DFT results

According to DFT-r2SCAN, PrPtSb in P6_3mc has a bulk elastic modulus of 96 GPa. At the r2SCAN+rVV10 level, Cd2CP2O6Cl2·5H2O in P-1 shows a bulk elastic modulus of 29 GPa. According to DFT-r2SCAN, Pd2Ag2Zn in I4/mmm has a bulk elastic modulus of 133 GPa. According to DFT-r2SCAN, hafnium diphosphate in Pa-3 has a bulk elastic modulus of 141 GPa. According to DFT-r2SCAN, Ca2MgGe2 in P4/mbm has a bulk elastic modulus of 50 GPa. At the DFT-HSE06 level, CaLaPdCu in F-43m shows a bulk elastic modulus of 54 GPa. According to PET-OMat-S (machine-learned potential), Ni6SnSb in Fm-3m (1 + 1 superlattice) has a bulk elastic modulus of 167 GPa. At the DFT-r2SCAN level, Zr6CoGa2H10 in P-62c shows a bulk elastic modulus of 131 GPa. According to DFT-PBEsol, Sc4AlB4N3 in R-3m has a bulk elastic modulus of 195 GPa. At the GFN1-xTB (tight binding) level, GaAl5P5As in P3m1 shows a bulk elastic modulus of 67 GPa. According to PBE+U, under hydrostatic pressure, tetragonal barium tungsten oxide has a bulk elastic modulus of 55 GPa. Experiment gives it a bulk modulus of 57 GPa (scheelite, powder x-ray diffraction under pressure). At the DFT-r2SCAN level, Mg2Cu3Si in R-3m shows a bulk elastic modulus of 111 GPa. According to MACE-MPA-0 (machine-learned potential), Hf3CO2 in Immm (remark: doubtful: the cell is unstable against strain in DFT) has a bulk elastic modulus of 202 GPa. At the rVV10 level, Pt3SeS5 in P3m1 shows a bulk elastic modulus of 53 GPa. At the r2SCAN+U level, Ba4Sr4PbFe4Hf2O16Br6 in P-4m2 shows a bulk elastic modulus of 54 GPa. According to r2SCAN+U+rVV10, Tl3CoCl5 in I4/mcm has a bulk elastic modulus of 24 GPa.